FeS [P63/mmc] was studied in PBEsol+DMFT, where its Sommerfeld parameter γ equals 11.020 mJ/(mol K²). When FeS (P4/nmm) is measured, the Sommerfeld coefficient is 3.8 mJ/(mol K²) (from 0.4 to 15 K, from the heat capacity, on crystals).
InV2 [I4/mmm, no. 139] was studied in PBEsol+DMFT, where its Sommerfeld parameter γ equals 6.882 mJ/(mol K²).
Within PBEsol+DMFT, the HfPd2Si2(100) surface [I4/mmm, no. 139] (3.9 Å thick film) is found to have a Sommerfeld parameter γ of 3.635 mJ/(mol K²).
NbV3Mo2Si2 [Pmm2] was studied in PBEsol+DMFT, where its Sommerfeld parameter γ equals 14.000 mJ/(mol K²).
VWTaRu [F-43m] was studied in PBEsol+DMFT, where its Sommerfeld parameter γ equals 11.668 mJ/(mol K²).
Within PBEsol+DMFT, Ni2AgAl5 [P2] is found to have a Sommerfeld parameter γ of 6.544 mJ/(mol K²).
Al3Mo4 [I4/mmm, no. 139] was studied in PBEsol+DMFT, where its Sommerfeld parameter γ equals 14.266 mJ/(mol K²).
Al5Co2Cu4In3 [C2, no. 5] was studied in PBEsol+DMFT, where its Sommerfeld parameter γ equals 11.49 mJ/(mol K²).